Computed values

We ran r²SCAN on ordered Mg0.75Cd0.25S [P-43m] and found that its rms atomic displacement of magnesium per Cartesian direction at 0 K is 0.060 Å, its rms atomic displacement of cadmium per Cartesian direction at 0 K is 0.045 Å and its rms atomic displacement of sulfur per Cartesian direction at 0 K is 0.054 Å. When YZrRh2 [P4/mmm] is calculated with r²SCAN, the Y 4d electron count per atom (filled states) is 2.0, the occupied Y 4d band center relative to the Fermi level is -2.62 eV, the Zr 4d electron count per atom (filled states) is 2.8, the occupied Zr 4d band center relative to the Fermi level is -3.18 eV, the Rh 4d electron count per atom (filled states) is 8.4 and the occupied Rh 4d band center relative to the Fermi level is -2.93 eV. We ran HSE on MgCdZn4Se6 [P3m1] (-0.75% uniaxial strain along [1-100]) and found that its theoretical E_g (direct) is 1.966 eV, its harmonic mean of the directional hole effective masses is 0.477 m_e, its ΔE vs. the undeformed cell is 0.341 meV/atom and its uniaxial stress σ (positive in tension) is -0.500 GPa. We ran r²SCAN on Hf2NiP [P21/m] and found that its K_0 is 176 GPa. When Gd5O4(SeO3)2Br3 [C2/m] (calculated at 300 K) is calculated with r²SCAN, the 100 × F_cubic/F_harmonic at classical thermal displacements is 15, the Γ_4ph as a percentage of Γ_total for heat-carrying phonons is 27 and the percentage contribution of tunneling to thermal conductivity is 37. When LuPdCuSn [F-43m] is calculated with GGA-PBEsol, the minimum optical phonon frequency ω_min at the Γ point (imaginary modes negative) is 97.41 1/cm. We ran r²SCAN on the (001) surface plane of V9S8 [P1] (V2S2-terminated, with S beneath, from the bulk band edges) and found that its valence band maximum below the vacuum level is 4.03 eV. When SrAgSn2 [Cmcm] is calculated with r²SCAN, the g(E_F) is 0.31 per eV per atom. We ran HSE on Mn2HgSn [C2/m] and found that its theoretical energy gap is 0.00 eV. We ran GGA-PBEsol on Al3Sb2As [Cm] and found that its heat of formation is -0.20 eV atom⁻¹. We ran r²SCAN on ordered CuIn0.5Al0.5Se2 [I-4] (remark: signs depend on the cell's orientation) and found that its piezoelectric coefficient e14 is -0.10 C/m², its piezoelectric coefficient e15 is 0.02 C/m², its piezoelectric coefficient e31 is 0.00 C/m² and its piezoelectric coefficient e36 is -0.13 C/m². When AsIF3 [Pc] is calculated with HSE, the theoretical energy gap including spin-orbit interaction is 0.00 eV. We ran r²SCAN on MnSiPO [Pmc21] and found that its Pugh's ductility index (B/G) is 1.77, its longitudinal sound velocity is 5.67 km s⁻¹, its shear wave velocity is 3.22 km s⁻¹, its Debye sound velocity v_D is 3.58 km s⁻¹, its Debye temperature is 419 K and its lower limit of lattice thermal conductivity is 1.0 W/m·K. When Au5Ag [P-6m2] is calculated with WC (remark: doubtful), the mean density of states in a window of roughly ±0.4 eV centred on E_F is 0.332 states/eV per atom. We ran HSE on a vacancy of O next to a vacancy of O in alpha-Al2O3 [R-3c] (remark: v_O–v_O(-4) may not be converged; the host may rearrange around v_O–v_O(-4)) and found that its metastable E(-3/-4) - E_VBM is 8.04 eV and its metastable E_CBM - E(-3/-4) is 0.06 eV. We ran GGA-PBEsol on bismuth oxyselenide (Bi2O2Se) [I4/mmm] (+2.25% [001]/[100] shear strain) (remark: doubtful) and found that its harmonic mean of the directional hole effective masses is 0.470 m_e. Measurements on unstrained Bi2O2Se (I4/mmm) find a hole mass of 0.3 m_e (single crystal, transverse, ARPES). We ran BEEF-vdW on tetragonal SrC2 [I4/mmm] and found that its heat of formation is -0.14 eV atom⁻¹. Measurements on it find a formation enthalpy of -0.292 eV/atom (tetragonal, 298 K). When stannite-type copper zinc germanium selenide is calculated with r²SCAN, the distance to the convex hull is 8 meV/atom, the cohesive energy (E_coh) is 3.34 eV atom⁻¹ and the mass per unit volume is 5.54 g cm⁻³. Measurements on it find a density of 5.52 g/cm³ (stannite, X-ray). When antiperovskite Mn3ZnN [Pm-3m] is calculated with r²SCAN, the R at λ = 450 nm is 44 %, the R at λ = 550 nm is 47 %, the R at λ = 633 nm is 52 % and the R at λ = 650 nm is 52 %. When Sc3SnCN [P-3m1] is calculated with r²SCAN, the V_zz(Sn) is -37.2 ×10²¹ V/m², the asymmetry parameter η of the Sn EFG tensor is 0.00, the V_zz(C) is 0.21 ×10²¹ V/m², the asymmetry parameter η of the C EFG tensor is 0.00, the V_zz(N) is 0.13 ×10²¹ V/m² and the asymmetry parameter η of the N EFG tensor is 0.00. We ran r2SCAN+rVV10 on P21/m Ta2Se3(10-1) on F-43m CdSe(110) (remark: this method failed a lab check: work of separation) and found that its work of separation is 0.28 J m⁻². We ran r²SCAN on InGaAlP3 [P3m1] and found that its CBM effective mass is 0.15 m_e. We ran r2SCAN+rVV10 and r2SCAN on Ba2YAlS5 [Cmc21] (remark: signs depend on the cell's orientation) and found that its piezoelectric coefficient e15 is 0.04 C/m², its piezoelectric coefficient e24 is 0.06 C/m², its piezoelectric coefficient e31 is -0.06 C/m², its piezoelectric coefficient e32 is 0.27 C/m² and its piezoelectric coefficient e33 is -0.07 C/m². When Rb3P6N11 [P4132] is calculated with r²SCAN, the Fröhlich polaron constant α of conduction electrons is 2.59, the electron polaron binding energy E_p is 136 meV, the electron-polaron mass m_pol is 1.0 m_e, the dimensionless Fröhlich hole–phonon coupling constant is 4.32, the polaronic binding energy of a hole is 233 meV and the hole polaron effective mass is 4.9 m_e. We ran SevenNet-l3i5 (machine-learned potential) on CaMnSi2O6 [R-3] (-2% uniaxial strain along [11-20]) and found that its ΔE vs. the undeformed cell is 1.773 meV/atom and its uniaxial stress σ (positive in tension) is -2.120 GPa. We ran GGA-PBEsol on FeIr3 [Pm-3m] (remark: doubtful: the cells may be in different spin or electronic states, so their differences needn't come from the stated change) and found that its mean density of states in a window of roughly ±0.4 eV centred on E_F is 1.208 states/eV per atom, its spin polarization near E_F is 2.46 % and its highest spin magnetic moment among all atomic sites is 0.753 Bohr magnetons. We ran r2SCAN with HSE06 band edges on an oxygen substitutional on fluorine (OF) in Ag2HfF6 [P-62m] (3f (0.23, 0, 0), growth limit minimizing the defect's ΔH_f) (remark: further charges may be stable) and found that its formation energy (charge -1, Fermi level at VBM) is 3.71 eV. When oxygen (O) [I4/mmm] is calculated with LDA, the atomic volume is 9.6 A^3/atom. When uranyl iodate (UO2(IO3)2) [P21/c] is calculated with r²SCAN, the stiffness coefficient c44 is 42.9 GPa, the stiffness coefficient c55 is 9.4 GPa, the stiffness coefficient c66 is 32.1 GPa, the stiffness coefficient c15 is -3.9 GPa, the stiffness coefficient c25 is -7.5 GPa and the stiffness coefficient c35 is 0.0 GPa. When Pd15ZnBi4 [P4/mmm] is calculated with r²SCAN, the mean interband ε″ (800–2500 nm) is 39. When hydrogen at an interstitial site (H(i)) in AgZn2AlTe4 [I-42m] is calculated with r2SCAN+rVV10 with HSE06 band edges, the E(+1/-1) - E_VBM is 0.90 eV and the E_CBM - E(+1/-1) is 1.18 eV. When MgRuZn6 [C2/m] is calculated with r²SCAN, the Ru 4d PDOS at E_F (states/eV/Ru atom) is 0.77 and the Zn 3d PDOS at E_F (states/eV/Zn atom) is 0.006.